First-principles data

Task: estimate the vdW-DF-cx result for monoclinic CuLaO$_2$ (#12).
Answer: average volume per atom 18 Å3/atom
When CuLaO2 (R-3m) is measured, the volume is 18.10 Å³/atom (diffraction).

Q: What does r2SCAN meta-GGA give for the point defect Cr$_{Pt}$ in FeSi-type AlPt (1 in 32)?
A: The unit-cell edge length a is 4.883 Å, the doped-site bond distance d$_{avg}$, averaged over the 7 nearest neighbours is 2.697 Å and the ΔV$_{atom}$/V$_{atom}$ is 0.232 %.

Q: What does r2SCAN+rVV10 with HSE06 band edges give for the point defect Vac$_{O}$ in tetragonal praseodymium oxybromide (PrOBr) (#129) (remark: further charges may be stable)?
A: The ZPL energy for electron capture by the +2 charge state is 2.93 eV, the d$_{FC}$ (electron capture, initial charge state +2) is 0.74 eV, the average phonon energy for electron capture in charge state +2 is 33 meV, the lower-bound Huang-Rhys factor for capture of an electron by the defect with charge +2 is 22.4, the classical energy barrier to non-radiative electron capture by the defect in charge state +2 is 1.60 eV and the emission maximum assuming radiative electron capture by a center of charge +2 is 2.18 eV.

Task: estimate the TASK result for orthorhombic Hf$_2$Rh$_3$ (#71) (on the lattice of V2Rh3).
Answer: N(E) within ~0.2 eV of E$_F$ 0.516 states/eV per atom

Task: estimate the r2SCAN+rVV10 result for orthorhombic NpTe$_3$ (#63).
Answer: formation energy per atom -1.0 eV/atom

Task: estimate the HSE06+SOC result for monoclinic InSTe (#14).
Answer: smallest principal value of intrinsic σ/τ at 300 K 0.00053 ×10¹⁸ per Ω m s, smallest principal value of intrinsic σ/τ at 600 K 0.12 ×10¹⁸ per Ω m s and smallest principal value of intrinsic σ/τ at 900 K 0.89 ×10¹⁸ per Ω m s

Q: What does HSE06+SOC give for mobile holes (h⁺) in tetragonal AsCaRb (#129)?
A: The Seebeck coefficient (1e+18 cm⁻³ doping, 600 K) is 822 μV K⁻¹, the Seebeck coefficient (1e+19 cm⁻³ doping, 600 K) is 624 μV K⁻¹, the Seebeck coefficient (1e+20 cm⁻³ doping, 600 K) is 425 μV K⁻¹ and the Seebeck coefficient (1e+21 cm⁻³ doping, 600 K) is 226 μV K⁻¹.

Task: estimate the SCAN result for antifluorite sodium sulfide.
Answer: c$_{33}$ 60.8 GPa

Q: What does r2SCAN meta-GGA give for monoclinic Ge$_4$Mo$_3$Y$_2$ (#14)?
A: The Y 4d contribution to N(E$_F$) in states per eV per Y atom is 0.19, the Mo 4d contribution to N(E$_F$) in states per eV per Mo atom is 0.77, the Ge 4s contribution to N(E$_F$) in states per eV per Ge atom is 0.007 and the Ge 4p contribution to N(E$_F$) in states per eV per Ge atom is 0.081.

Task: estimate the r2SCAN+rVV10 result for cubic Ba$_6$Bi$_2$FN (#225).
Answer: absorptive part of the interband relative permittivity at 0.5 eV 18, absorptive part of the interband relative permittivity at 0.75 eV 15, absorptive part of the interband relative permittivity at 1 eV 7.1, absorptive part of the interband relative permittivity at 1.25 eV 2.1, absorptive part of the interband relative permittivity at 1.5 eV 1.0 and absorptive part of the interband relative permittivity at 2 eV 1.6

Task: estimate the r2SCAN meta-GGA result for half-Heusler GaPtTa.
Answer: one-dimensional r.m.s. amplitude of vibration of tantalum atoms at 298 K 0.056 Å, one-dimensional r.m.s. amplitude of vibration of platinum atoms at 298 K 0.058 Å and one-dimensional r.m.s. amplitude of vibration of gallium atoms at 298 K 0.069 Å

Q: What does r2SCAN+rVV10 give for orthorhombic HNa$_2$PS$_4$ (#31)?
A: The VB1–VB2 splitting is 0.00 eV.

Task: estimate the r2SCAN meta-GGA result for the (001) facet of orthorhombic Ag$_6$In$_2$Zn (#63).
Answer: work function φ 4.5 eV

Task: estimate the r2SCAN+U result for Cs3Fe2F9 (P63/mmc).
Answer: calculated smallest direct band-gap energy E$_g$,dir 3.97 eV

Q: What does PET-OMAD-S (machine-learned potential) give for Na2SrGeBr6 (R3)?
A: The bulk modulus B$_0$ is 22 GPa.

Q: What does r2SCAN meta-GGA give for monoclinic CuN$_4$Na$_2$O$_{12}$ (#14)?
A: The hole effective density of states (Nv) at 300 K is 7.4e+20 cm⁻³, the energy offset ΔE to the next same-spin valence band is 0.00 eV and the energy spacing ΔE between the α- and β-spin valence-band tops is 0.38 eV.